First-principles data

r²SCAN+rVV10 run on Cs6PtSeI2 in P21/m finished: volume = 46.8 Å³/atom
r²SCAN+rVV10 run on B2O3 in Cc finished: volume = 9.7 Å³/atom [experiment: B2O3 (P3121): volume = 9.05 Å³/atom (diffraction)]
rSCAN run on rock-salt ZrN in Fm-3m finished: volume = 12.0 Å³/atom [experiment: volume = 11.99 Å³/atom (diffraction)]
AM05 run on B2 MgY in Pm-3m finished: volume = 26.8 Å³/atom [experiment: volume = 27.20 Å³/atom (diffraction)]